PET-MAD, by thermodynamic integration run on Pd₆Al₅ [Immm, no. 71] finished: m.p. (universal ML force field) = 1073 K, heat of fusion by a universal potential = 81 kJ/mol, volume change on melting (universal potential) = -0.2 %
PET-MAD, by thermodynamic integration run on Y₄AuGa₁₂ [Im-3m, no. 229] finished: m.p. (universal ML force field) = 1066 K, heat of fusion by a universal potential = 265 kJ/mol, volume change on melting (universal potential) = 7.6 %
PET-OMat, by thermodynamic integration run on HfVSi [P4/nmm, no. 129] finished: m.p. (universal ML force field) = 2224 K, heat of fusion by a universal potential = 133.8 kJ/mol, volume change on melting (universal potential) = 5.8 %
PET-OMat, by thermodynamic integration run on fluorite-type CoSi2 [Fm-3m] finished: m.p. (universal ML force field) = 1655 K, heat of fusion by a universal potential = 94.8 kJ/mol, volume change on melting (universal potential) = 3.8 % [measured: melting point 1599 K]
PET-MAD, by thermodynamic integration run on MnP-type palladium monosilicide (PdSi) [Pnma, no. 62] finished: m.p. (universal ML force field) = 1085 K, heat of fusion by a universal potential = 42.0 kJ/mol, volume change on melting (universal potential) = 4.8 % [measured: melting point 900 °C (congruent)]
PET-OMAD, by thermodynamic integration run on Sc₅Pd₂Sb [I4/mcm, no. 140] finished: m.p. (universal ML force field) = 1146 K, heat of fusion by a universal potential = 82.4 kJ/mol, volume change on melting (universal potential) = 1.1 %
PET-OMat, by thermodynamic integration run on Ti₂Ge [P6₃/mmc, no. 194] finished: m.p. (universal ML force field) = 1645 K, heat of fusion by a universal potential = 39.0 kJ/mol, volume change on melting (universal potential) = 5.1 %
PET-MAD, by thermodynamic integration run on Zr₇Pt₁₀ [Cmce, no. 64] finished: m.p. (universal ML force field) = 1817 K, heat of fusion by a universal potential = 320 kJ/mol, volume change on melting (universal potential) = 4.2 %
PET-MAD, by thermodynamic integration run on Zr2TaSi2 [P4/mbm] finished: m.p. (universal ML force field) = 2438 K, heat of fusion by a universal potential = 232.0 kJ/mol, volume change on melting (universal potential) = 7.3 %
PET-MAD, by thermodynamic integration run on B2 ZrZn finished: m.p. (universal ML force field) = 1524 K, heat of fusion by a universal potential = 42.8 kJ/mol, volume change on melting (universal potential) = 4.3 % [measured: melting point 1050 °C (incongruent)]
PET-MAD, by thermodynamic integration run on Zr₅C₃N₂ [R-3m, no. 166] finished: m.p. (universal ML force field) = 3467 K, heat of fusion by a universal potential = 668 kJ/mol, volume change on melting (universal potential) = 16.6 %
PET-OMat, by thermodynamic integration run on NiPd₂Te₂ [Ibam, no. 72] finished: m.p. (universal ML force field) = 724 K, heat of fusion by a universal potential = 61.0 kJ/mol, volume change on melting (universal potential) = 6.4 %